formula	conventional cell volume (experimental) [Å³]
C12H20N2NiO12 (P-1, 47 atoms per cell, 100 K, diffraction)	410
KO2 (α, I4/mmm, Z = 2)	109